Computed values

hybrid DFT (HSE06) run on VO(PO4) [P4/n] finished: calculated band gap = 3.67 eV
DFT (r2SCAN) run on MgCd₂Se₃ [P3̄m1], (112̄0) surface, t_film = 7.9 Å finished: calculated band gap = 0.75 eV
hybrid DFT (HSE06) run on LaAlWO₆ [P312] finished: calculated band gap = 4.66 eV
hybrid DFT (HSE06) run on AuIn₄ [Ccce] finished: calculated band gap = 0.00 eV
hybrid DFT (HSE06) run on ZnTiN₂ [I4̄2d], +3% biaxial strain parallel to (001) finished: calculated band gap = 2.92 eV
DFT (r2SCAN) run on TaNb₅W₆ [Immm] finished: calculated band gap = 0.00 eV
hybrid DFT (HSE06) run on NiPdSe4 [P2/m] finished: calculated band gap = 0.00 eV
DFT (PBEsol) run on MgPb₂SeTe₂ [Immm] finished: calculated band gap = 0.67 eV
hybrid DFT (HSE06) run on KLi4Pd3F12 [Im-3] finished: calculated band gap = 0.00 eV
PBEsol0 run on ilmenite-type ZnSnO₃ finished: calculated band gap = 4.22 eV [expt.: band gap = 3.7 eV (powder, optical absorption)]
HSE06+D3(BJ) run on C₃H₆N₈O₆ [P1̄] finished: calculated band gap = 3.37 eV
rVV10 run on 1T-SiTe₂ [P3̄m1], -3% [112̄0] uniaxial strain finished: calculated band gap = 0.00 eV
hybrid DFT (HSE06) run on GdYbSe₃ [Cmcm] finished: calculated band gap = 0.97 eV
hybrid DFT (HSE06) run on Cs₂Ga₃ [I4/mmm] finished: calculated band gap = 0.17 eV
hybrid DFT (HSE06) run on orthorhombic ZnSnN2 [Pna21] finished: calculated band gap = 1.34 eV
DFT (r2SCAN) run on Zr₄Co₃Ru [Pmmm] finished: calculated band gap = 0.00 eV
hybrid DFT (HSE06) run on CsBiSnCl₆ [P312] finished: calculated band gap = 3.74 eV
hybrid DFT (HSE06) run on KMgAs [P4/nmm] finished: calculated band gap = 1.94 eV
DFT (r2SCAN) run on ordered CdSnSe₁.₅Te₀.₅ [P4mm], cell parameters taken from Pb₂Sn₂Se₃Te finished: calculated band gap = 0.00 eV
hybrid DFT (HSE06) run on Rb₂SrPuO₄ [P2/m] finished: calculated band gap = 3.33 eV
hybrid DFT (HSE06) run on Sr₇Ru₁₂O₃₆(O₂)₂ [P1̄] finished: calculated band gap = 1.46 eV
hybrid DFT (HSE06) run on CaRhSi₃ [I4mm] finished: calculated band gap = 0.00 eV
hybrid DFT (HSE06) run on Cu3PSe3S [Cm] finished: calculated band gap = 1.48 eV
DFT (PBEsol) run on RTP (RbTiPO₅), at 2.5 GPa finished: calculated band gap = 3.23 eV [expt.: RbTiPO5 (Pna21) at ambient pressure: optical gap = 3.35 eV (along b, polarized transmission)]
DFT (r2SCAN) run on YVO₄ [I4₁/amd] finished: calculated band gap = 3.34 eV [expt.: optical gap = 4.0 eV (approximate absorption edge)]
hybrid DFT (HSE06) run on RbPdUS₃ [Cmcm] finished: calculated band gap = 1.09 eV
DD-r2SCANH run on β-InSe [P6₃/mmc], +2% [0001] uniaxial strain finished: calculated band gap = 1.73 eV [expt.: unstrained InSe (P63/mmc): band gap = 1.34 eV (12 K, photoluminescence)]
hybrid DFT (HSE06) run on Co₂SbTe₃ [Pm] finished: calculated band gap = 0.00 eV
hybrid DFT (HSE06) run on NaEuIrH₆ [F4̄3m] finished: calculated band gap = 1.89 eV
hybrid DFT (HSE06) run on KB₂₁H₁₈ [C2] finished: calculated band gap = 5.42 eV
hybrid DFT (HSE06) run on ordered In₀.₂₅Ga₀.₇₅Sb [P4̄3m] finished: calculated band gap = 0.53 eV [expt.: In0.25Ga0.75Sb (alloy, F-43m): band gap = 0.5 eV (polycrystal, 300 K, electrical and optical)]
DFT (r2SCAN) run on chalcopyrite BeSiAs₂ finished: calculated band gap = 1.33 eV